1. Ni3SrCs4F12 (space group R-3m, rhombohedral): PBE+U E_f -2.92 eV atom⁻¹
2. Bi3PtRhSb (space group C2/m, monoclinic), treated as non-magnetic: r²SCAN E_f -0.22 eV atom⁻¹
3. rubidium lead trichloride (space group Pnma, orthorhombic): r2SCAN+rVV10 E_f -1.78 eV atom⁻¹
4. C40 titanium disilicide (space group P6_222, hexagonal): r²SCAN E_f -0.50 eV atom⁻¹; vs observed: TiSi2 (Fddd): formation enthalpy = -170 kJ/mol, or -0.59 eV per atom (by high-temperature calorimetry)
5. Ra2Fr3SbBr4 (space group R-3m, rhombohedral): r2SCAN+rVV10 E_f -1.83 eV atom⁻¹
6. PtNi2Mn (space group I4/mmm, tetragonal): r²SCAN E_f -0.28 eV atom⁻¹
7. MnNaH3 (space group P4/mmm, tetragonal): r2SCANh E_f -0.16 eV atom⁻¹
8. NbCuBa2O6 (space group Fm-3m, cubic): r²SCAN E_f -2.54 eV atom⁻¹
9. PON (space group Ima2): GGA-PBEsol E_f -1.19 eV atom⁻¹; vs observed: PON (alloy, I-42d): formation enthalpy = -371.7 kJ/mol (298 K, high-temperature solution calorimetry in sodium molybdate melt)
10. TlClO3 (space group R3m): r²SCAN E_f -0.34 eV atom⁻¹; vs observed: TlClO3 (phase not stated): formation enthalpy = -134 kJ/mol, or -0.278 eV/atom (298 K)
11. AuPtSc2 (space group Fm-3m, cubic): r²SCAN E_f -1.07 eV atom⁻¹
12. BPS4 (space group I-4): BLYP E_f -0.29 eV atom⁻¹
13. V3Ta (space group Fm-3m, cubic): GGA-PBE E_f 0.04 eV atom⁻¹
14. GaCa4NaO6 (space group C2/m, monoclinic): r²SCAN E_f -2.75 eV atom⁻¹
15. tetraphosphorus hexaoxide (space group Cmcm, orthorhombic): r2SCAN+D4 E_f -1.60 eV atom⁻¹; vs observed: P4O6 (P21/m): formation enthalpy = -1640.1 kJ/mol (derived using P4O10 formation enthalpy of -2983.1 kJ/mol)
16. Sr5CaSn3 (space group Imm2): GGA-PBE E_f -0.59 eV atom⁻¹